| Formula | Space group | System | Theory | Result | experimental value |
|---|---|---|---|---|---|
| Ca<sub>2</sub>PI | R-3m, no. 166 | - | PET-OMAD-S (machine-learned potential) | lowest Γ-point phonon frequency excluding acoustic modes (imaginary reported as negative) 68.02 1/cm; orientation-averaged linear thermal expansion coefficient α<sub>L</sub>(300 K) 23.26 10⁻⁶/K; CTE perpendicular to c at room temperature 10.19 10⁻⁶/K; linear thermal expansivity along c at room temperature 49.38 10⁻⁶/K; mean Gruneisen parameter ⟨γ⟩ (300 K) 1.695; molar heat capacity at constant pressure and 300 K 97.80 J/(mol K) | - |
| SrCu2Ge2 | I4/mmm | - | DFT (PBEsol) | lowest Γ-point phonon frequency excluding acoustic modes (imaginary reported as negative) 49.57 1/cm; orientation-averaged linear thermal expansion coefficient α<sub>L</sub>(300 K) 15.98 10⁻⁶/K; mean Gruneisen parameter ⟨γ⟩ (300 K) 1.769; molar heat capacity at constant pressure and 300 K 123.60 J/(mol K); absolute entropy at 298.15 K 187.00 J/(mol K) | - |
| FeNbSb | F-43m, no. 216 | - | PET-OMAD-S (machine-learned potential) | lowest Γ-point phonon frequency excluding acoustic modes (imaginary reported as negative) 203.1 1/cm; orientation-averaged linear thermal expansion coefficient α<sub>L</sub>(300 K) 8.914 10⁻⁶/K; mean Gruneisen parameter ⟨γ⟩ (300 K) 1.894; molar heat capacity at constant pressure and 300 K 70.11 J/(mol K); absolute entropy at 298.15 K 87.69 J/(mol K) | linear thermal expansion coefficient = 9 10⁻⁶/K (polycrystal, 99% dense, 300 to 1073 K, push-rod dilatometer) |
| α-KHF<sub>2</sub> | - | - | DFT (PBEsol) | lowest Γ-point phonon frequency excluding acoustic modes (imaginary reported as negative) 103.0 1/cm; orientation-averaged linear thermal expansion coefficient α<sub>L</sub>(300 K) 47.63 10⁻⁶/K; CTE perpendicular to c at room temperature 41.90 10⁻⁶/K; linear thermal expansivity along c at room temperature 59.08 10⁻⁶/K; mean Gruneisen parameter ⟨γ⟩ (300 K) 1.892; molar heat capacity at constant pressure and 300 K 75.68 J/(mol K) | heat capacity = 18.39 cal/(mol K) (298 K) |
| hexagonal close-packed Y | - | - | DFT (PBEsol) | lowest Γ-point phonon frequency excluding acoustic modes (imaginary reported as negative) 89.50 1/cm; orientation-averaged linear thermal expansion coefficient α<sub>L</sub>(300 K) 7.132 10⁻⁶/K; mean Gruneisen parameter ⟨γ⟩ (300 K) 0.664; molar heat capacity at constant pressure and 300 K 25.75 J/(mol K); absolute entropy at 298.15 K 44.48 J/(mol K) | linear thermal expansion coefficient = 10.6 10⁻⁶/K (hcp, 298 K), Grüneisen parameter = 1 (295 K, from tabulated expansion), heat capacity = 26.5 J/(mol K) (298.15 K, evaluated compilation), standard entropy = 10.62 cal/(mol K) (SOL-A, 298 K) |
| InAlN2 | P3m1 | - | DFT (PBEsol) | lowest Γ-point phonon frequency excluding acoustic modes (imaginary reported as negative) 142.6 1/cm; orientation-averaged linear thermal expansion coefficient α<sub>L</sub>(300 K) 3.668 10⁻⁶/K; CTE perpendicular to c at room temperature 4.333 10⁻⁶/K; linear thermal expansivity along c at room temperature 2.337 10⁻⁶/K; mean Gruneisen parameter ⟨γ⟩ (300 K) 0.774; molar heat capacity at constant pressure and 300 K 71.44 J/(mol K) | - |
| 2H-NbLiS<sub>2</sub> | - | - | DFT (PBEsol) | lowest Γ-point phonon frequency excluding acoustic modes (imaginary reported as negative) 61.22 1/cm; orientation-averaged linear thermal expansion coefficient α<sub>L</sub>(300 K) 12.02 10⁻⁶/K; CTE perpendicular to c at room temperature 7.756 10⁻⁶/K; linear thermal expansivity along c at room temperature 20.55 10⁻⁶/K; mean Gruneisen parameter ⟨γ⟩ (300 K) 1.351; molar heat capacity at constant pressure and 300 K 86.32 J/(mol K) | - |
| InBNP | P3m1, no. 156 | - | PET-OMAD-S (machine-learned potential) | lowest Γ-point phonon frequency excluding acoustic modes (imaginary reported as negative) 121.0 1/cm; orientation-averaged linear thermal expansion coefficient α<sub>L</sub>(300 K) 4.138 10⁻⁶/K; CTE perpendicular to c at room temperature 5.933 10⁻⁶/K; linear thermal expansivity along c at room temperature 0.546 10⁻⁶/K; mean Gruneisen parameter ⟨γ⟩ (300 K) 0.755; molar heat capacity at constant pressure and 300 K 71.08 J/(mol K) | - |
| Pd<sub>2</sub>ZrSi<sub>2</sub> | I4/mmm, no. 139 | - | PET-OMAD-S (machine-learned potential) | lowest Γ-point phonon frequency excluding acoustic modes (imaginary reported as negative) 105.9 1/cm; orientation-averaged linear thermal expansion coefficient α<sub>L</sub>(300 K) 10.01 10⁻⁶/K; mean Gruneisen parameter ⟨γ⟩ (300 K) 2.075; molar heat capacity at constant pressure and 300 K 113.90 J/(mol K); absolute entropy at 298.15 K 145.95 J/(mol K) | - |
| cristobalite-like BPO<sub>4</sub> | - | - | PET-OMAD-S (machine-learned potential) | lowest Γ-point phonon frequency excluding acoustic modes (imaginary reported as negative) 223.1 1/cm; orientation-averaged linear thermal expansion coefficient α<sub>L</sub>(300 K) 3.539 10⁻⁶/K; CTE perpendicular to c at room temperature 5.604 10⁻⁶/K; linear thermal expansivity along c at room temperature -0.589 10⁻⁶/K; mean Gruneisen parameter ⟨γ⟩ (300 K) 0.264; molar heat capacity at constant pressure and 300 K 80.16 J/(mol K) | linear thermal expansion coefficient = 9.4 10⁻⁶/K (powder, 298 to 1173 K, high-temperature X-ray diffraction), linear thermal expansion coefficient = 12.9 10⁻⁶/K (powder, in the basal plane, 298 to 1173 K, high-temperature X-ray diffraction), linear thermal expansion coefficient = 2.1 10⁻⁶/K (powder, along c, 298 to 1173 K, high-temperature X-ray diffraction) |
| Hf<sub>2</sub>ZrC<sub>3</sub> | Immm, no. 71 | - | DFT (PBEsol) | lowest Γ-point phonon frequency excluding acoustic modes (imaginary reported as negative) 149.2 1/cm; orientation-averaged linear thermal expansion coefficient α<sub>L</sub>(300 K) 5.322 10⁻⁶/K; mean Gruneisen parameter ⟨γ⟩ (300 K) 1.569; molar heat capacity at constant pressure and 300 K 114.06 J/(mol K); absolute entropy at 298.15 K 113.28 J/(mol K) | - |
| wurtzite ZnSe | P63mc | - | DFT (PBEsol) | lowest Γ-point phonon frequency excluding acoustic modes (imaginary reported as negative) 50.94 1/cm; orientation-averaged linear thermal expansion coefficient α<sub>L</sub>(300 K) 7.087 10⁻⁶/K; CTE perpendicular to c at room temperature 7.327 10⁻⁶/K; linear thermal expansivity along c at room temperature 6.605 10⁻⁶/K; mean Gruneisen parameter ⟨γ⟩ (300 K) 0.788; molar heat capacity at constant pressure and 300 K 47.54 J/(mol K) | ZnSe (F-43m): linear thermal expansion coefficient = 7.1 10⁻⁶/K (273 K), linear thermal expansion coefficient = 7.2 10⁻⁶/K (CVD), Grüneisen parameter = 0.75 (high-temperature value, thermal expansion), heat capacity = 48.19 J/(mol K) (298 K, from fit to measured heat capacities, calorimetry); ZnSe (sphalerite, F-43m): linear thermal expansion coefficient = 7.1 10⁻⁶/K |
| PbY<sub>3</sub>C | Pm-3m, no. 221 | - | PET-OMAD-S (machine-learned potential) | lowest Γ-point phonon frequency excluding acoustic modes (imaginary reported as negative) 87.74 1/cm; orientation-averaged linear thermal expansion coefficient α<sub>L</sub>(300 K) 11.27 10⁻⁶/K; mean Gruneisen parameter ⟨γ⟩ (300 K) 1.611; molar heat capacity at constant pressure and 300 K 116.05 J/(mol K); absolute entropy at 298.15 K 173.95 J/(mol K) | - |
| Heusler ZrNi2Ga | Fm-3m | - | DFT (PBEsol) | lowest Γ-point phonon frequency excluding acoustic modes (imaginary reported as negative) 102.1 1/cm; orientation-averaged linear thermal expansion coefficient α<sub>L</sub>(300 K) 12.92 10⁻⁶/K; mean Gruneisen parameter ⟨γ⟩ (300 K) 2.252; molar heat capacity at constant pressure and 300 K 99.64 J/(mol K); absolute entropy at 298.15 K 145.44 J/(mol K) | - |
| Ru | - | - | PET-OMAD-S (machine-learned potential) | lowest Γ-point phonon frequency excluding acoustic modes (imaginary reported as negative) 207.0 1/cm; orientation-averaged linear thermal expansion coefficient α<sub>L</sub>(300 K) 5.767 10⁻⁶/K; CTE perpendicular to c at room temperature 3.927 10⁻⁶/K; linear thermal expansivity along c at room temperature 9.448 10⁻⁶/K; mean Gruneisen parameter ⟨γ⟩ (300 K) 1.966; molar heat capacity at constant pressure and 300 K 23.18 J/(mol K) | linear thermal expansion coefficient = 6.4 10⁻⁶/K (polycrystal, 298 K, CRC Handbook value), linear thermal expansion coefficient = 6.7 10⁻⁶/K (hcp, in the basal plane, 300 K), linear thermal expansion coefficient = 8.6 10⁻⁶/K (hexagonal, along c, 298 K), heat capacity = 24.2 J/(mol K) (298 K) |
| NbAs | I4<sub>1</sub>md, no. 109 | at 5 GPa | PET-OMAD-S (machine-learned potential) | lowest Γ-point phonon frequency excluding acoustic modes (imaginary reported as negative) 145.2 1/cm; orientation-averaged linear thermal expansion coefficient α<sub>L</sub>(300 K) 7.257 10⁻⁶/K; mean Gruneisen parameter ⟨γ⟩ (300 K) 1.680; molar heat capacity at constant pressure and 300 K 46.16 J/(mol K); absolute entropy at 298.15 K 55.00 J/(mol K) | NbAs (Weyl semimetal phase, I41md) at ambient pressure: heat capacity = 46.08 J/(mol K) (single crystal, 300 K, thermal relaxation calorimetry) |